First-principles data

We ran r2SCAN+rVV10 on NaBiMgCl6 [P-31c] and found that its magnitude of C$_Q$(Bi) is 46.5 MHz, its highest ν$_{NQR}$(Bi) is 7.75 MHz, its V$_{zz}$ at the Mg nucleus is 0.00 ×10²¹ V/m², its V$_{zz}$ at the Cl nucleus is -8.41 ×10²¹ V/m², its electric field gradient asymmetry η at the chlorine nucleus is 0.81 and its magnitude of C$_Q$(Cl) is 16.6 MHz. When a pair made of Y incorporated on the Zr sublattice and Mg incorporated on the Zr sublattice in m-zirconia is calculated with HSE06 (remark: the host may rearrange around Mg_Zr–Y_Zr(+1)), the (0/+) thermodynamic transition level above the valence band edge is 0.71 eV and the (0/+) thermodynamic transition level below the conduction band edge is 4.50 eV. When RbCaAs [P4/nmm] (at 600 K) is calculated with r2SCAN+rVV10, the median group speed of heat-carrying modes in the direction of poorest heat conduction is 1.4 km s⁻¹ and the κ-weighted median phonon lifetime for transport along the least conductive direction is 4.9 ps. We ran r2SCAN on rhombohedral Ba$_4$Ta$_2$WO$_{12}$ [R3m] (T/K = 300) and found that its cubic-to-harmonic force ratio in percent at classical thermal displacements is 16, its percentage share of four-phonon interactions in the scattering of heat-conducting phonons is 7 and its 100 × κ$_C$/(κ$_P$ + κ$_C$) is 17. Measurements on unstrained CuCNS (beta, hexagonal (rhombohedral), R3m) find a band gap of 3.6 eV (powder, UV-visible absorption). When beta-CuCNS [R3m] (uniaxial [11$\bar{2}$0] strain of -0.8%) is calculated with DSH, the computed E$_{gap}$ is 4.7 eV. We ran r2SCAN with HSE06 band edges on N incorporated on the O sublattice in monoclinic Nb$_2$O$_2$(Se$_2$O$_5$)(SeO$_3$)$_2$ [Pc] (crystallographic site 2a located at 0.18, 0.01, 0.05) and found that its ZPL of the conduction-band-to-defect transition (initial charge state 0) is 2.62 eV, its Franck–Condon shift for electron capture at charge 0 is 1.38 eV, its mean energy of the phonons coupled to electron capture by a center of charge 0 is 60 meV, its lower limit of the Huang-Rhys parameter for electron capture at q = 0 is 22.9, its classical electron capture barrier ΔE$_b$ (initial charge 0) is 0.28 eV and its luminescence band maximum for radiative capture of an electron by the defect with charge 0 is 1.25 eV. We ran HSE06 on TiNi15Cu14H16 [P4] and found that its computed E$_{gap}$ is 0.0 eV. When tetragonal Eu$_2$IrH$_5$ [I4mm] is calculated with r2SCAN, the Eu spin moment magnitude (with SOC) is 6.72 μ_B and the net μ$_{spin}$ (SOC) is 13.96 μB per formula unit. We ran r2SCAN on SrCPH6I3 [Pm] and found that its V$_{zz}$ at the P nucleus is 0.49 ×10²¹ V/m² and its electric field gradient asymmetry η at the phosphorus nucleus is 0.05. We ran r2SCAN+rVV10 with HSE06 band edges on As incorporated on the Se sublattice in rhombohedral Mg$_2$P$_2$Se$_6$ [R$\bar{3}$] (defect formation energy minimized over growth conditions) and found that its formation energy for E$_F$ in the middle of the band gap is 1.24 eV. We ran r2SCAN+U on orthorhombic Cu$_2$AsO$_4$ [Pnma] (remark: the magnetic order is undecided) and found that its energy of the lowest non-ferromagnetic order relative to the ferromagnetic state is 0.0 meV per magnetic atom. When HfTeO5 [P21/c] is calculated with r2SCAN, the bulk modulus B$_0$ is 131 GPa. When hexagonal TbMn$_6$Sn$_6$(10$\bar{1}$1) [P6/mmm] (outermost layer 2 Sn, subsurface 3 Mn) is calculated with r2SCAN (remark: 4f moments left out), the local magnetic moment of the topmost Mn atoms is 4.09 μ_B. As measured, C6H10ClNO (C2/c) has a volume of 9.79 Å³/atom (293 K, diffraction). We ran r2SCAN+rVV10 on monoclinic C$_6$H$_{10}$ClNO [C2/c] and found that its cell volume per atom is 9 Å³/atom. We ran r2SCAN+rVV10 on triclinic C$_{12}$H$_{26}$N$_6$O$_8$ [P$\bar{1}$] and found that its m$_h$* at 25° from [1$\bar{1}$1] is 9.3 m₀ and its m$_h$* at 19° from [11$\bar{1}$] is 17 m₀. When tetragonal V$_8$N [P4$_2$/mnm] (T/K = 300) is calculated with r2SCAN, the frequency at which the normalised accumulated lattice thermal conductivity reaches 50% is 144 cm⁻¹ and the frequency at which the normalised accumulated lattice thermal conductivity reaches 90% is 225 cm⁻¹. When monoclinic Rb$_2$Ga$_2$O(BO$_3$)$_2$ [P2$_1$/c] is calculated with r2SCAN, the E$_{hull}$ is 0.0 meV/atom, the cohesive energy is 5.36 eV/atom and the density ρ is 3.73 g/cc. We ran HSE06 + SOC on orthorhombic Ag$_3$PTe$_4$ [Pmn2$_1$] and found that its undoped conductivity σ divided by scattering time τ at 300 K is 3.1e-05 ×10¹⁸ per Ω m s, its undoped conductivity σ divided by scattering time τ at 600 K is 0.015 ×10¹⁸ per Ω m s and its undoped conductivity σ divided by scattering time τ at 900 K is 0.18 ×10¹⁸ per Ω m s. We ran r2SCAN with HSE06 band edges on N on Te's site in Cu2TiTe3 [C2/m] (site 4i at 0.09 0 0.83, in the growth that favours it most) and found that its formation energy for E$_F$ in the middle of the band gap is 1.86 eV. When Sn2Sb2Te4S [P-3m1] is calculated with r2SCAN + SOC (remark: The undoped crystal's own electrons and holes change the coefficient by 10 μV/K or more up to 10¹⁸ per cm³ at 300 K, up to 10¹⁹ at 600 K and up to 10²⁰ at 900 K, and the second set's often at heavier doping and lower temperature too. Those values hang on the gap, and on giving electrons and holes the same relaxation time. r2SCAN usually makes a gap too narrow. HSE06 gives these bands a gap of 0.11 eV), the Seebeck coefficient at zero doping and T = 600 K is 55 uV/K and the Seebeck coefficient at zero doping and T = 900 K is 51 uV/K. When tetragonal LaHf$_2$Ir$_2$ [I4/mmm] is calculated with r2SCAN, the V$_{zz}$ at the La nucleus is 7.13 ×10²¹ V/m², the electric field gradient asymmetry η at the lanthanum nucleus is 0.00, the magnitude of C$_Q$(La) is 35.5 MHz, the highest ν$_{NQR}$(La) is 7.61 MHz and the electric field gradient asymmetry η at the hafnium nucleus is 0.00. When Li2InBS4 [I-4] is calculated with PBEsol, the electron band mass is 0.41 m₀. We ran PBEsol on orthorhombic FePt$_5$ [Cmmm] and found that its ρ(300 K) is 14 μΩ·cm. When TlHgInCl2 [P21/m] is calculated with HSE06, the computed E$_{gap}$ is 1.4 eV.